First-principles data

When Sr(SCN)2 (C2/c) is measured, the volume is 19.12 Å³/atom (diffraction).
Q: What does DFT (r2SCAN) give for Sr(SCN)2 in C2/m?
A: The mean atomic volume is 20.1 Å³/atom.

Task: estimate the r²SCAN+rVV10 result for RbMn2Zn2As3 in R-3m.
Answer: ρ_calc 5.15 g/cc, formation energy ΔEcp relative to the most competing phases 6 meV atom⁻¹ and cohesive energy Ec 3.01 eV/atom

Task: estimate the rev-vdW-DF2 result for orthorhombic Sr₂InN in Cmcm.
Answer: magnetic moment 0.00 μB per atom

Q: What does DFT (PBE) give for orthorhombic Pb₂TiSnO₆ in Pmm2 ((100)-plane biaxial strain: +0.75%)?
A: The CBM effective mass is 0.59 mₑ.